r²SCAN gives CoV (P2₁/m) an atomic volume of 11.5 Å^3/atom. r²SCAN gives Ca2MgRu2 (Immm) an atomic volume of 21.9 Å^3/atom. r²SCAN predicts that MgCN2 (R-3m) has an atomic volume of 10.8 Å^3/atom. r2SCAN+U+rVV10 predicts that Br₆CsInMn₂ (C2/c) has an atomic volume of 34.6 Å^3/atom. r2SCAN+U gives F₈Na₂PuSr (I4̄m2) an atomic volume of 14.3 Å^3/atom. r2SCAN+rVV10 gives C6H4BClFIO2 (P-1) an atomic volume of 12.4 Å^3/atom. Measurements on it find a volume of 13.16 Å³/atom (123 K, diffraction). PBEsol predicts that Nb2FeIr (P4/mmm) has an atomic volume of 14.8 Å^3/atom. r²SCAN gives Sc6Ru5Ir (Immm) an atomic volume of 16.3 Å^3/atom. r²SCAN gives O₆RuTi₂ (P312) an atomic volume of 10.3 Å^3/atom. r2SCAN+rVV10 gives Te₄Ti (P4/mcc) an atomic volume of 29.3 Å^3/atom. r2SCAN+rVV10 gives BiInS₂Se (P2₁/m) an atomic volume of 26.7 Å^3/atom. HSE06 gives O₈Pd₄Sr (R3̄m) an atomic volume of 15.1 Å^3/atom. r²SCAN predicts that Ga3AlO6 (Pna21) has an atomic volume of 9.8 Å^3/atom. r²SCAN gives CaO₆SnTi₂ (Cmc2₁) an atomic volume of 12.3 Å^3/atom. SevenNet-0 (machine-learned potential) predicts that AgGdO₂ (R3̄m) has an atomic volume of 17.7 Å^3/atom. PBEsol predicts that BeCd2Se2Te (P3m1) has an atomic volume of 26.1 Å^3/atom. PET-OMat-S (machine-learned potential) gives ordered Rb₀.₇₅K₀.₂₅H (Cmmm) an atomic volume of 26.6 Å^3/atom. r²SCAN predicts that Gd₂HfO₅ (Cmcm) has an atomic volume of 16.0 Å^3/atom. PBEsol gives KSe₂Ti (C2/c) an atomic volume of 29.5 Å^3/atom. r2SCAN+rVV10 gives Ca2SbAs2 (P4/mbm) an atomic volume of 24.6 Å^3/atom. rigid-ion Morse (force field) predicts that GeMgO₆Sc₂ (P3̄m1) (ε_biax = -1.6% in the (0001) plane) has an atomic volume of 12.3 Å^3/atom. r²SCAN predicts that O₂PbZr₂ (I4/mmm) has an atomic volume of 16.3 Å^3/atom. PBEsol predicts that Cr₂Ru (Fd3̄m) (external pressure of 1.5 GPa) has an atomic volume of 11.8 Å^3/atom. r²SCAN predicts that Tl2Ag2MnO6 (C2/m) has an atomic volume of 15.3 Å^3/atom.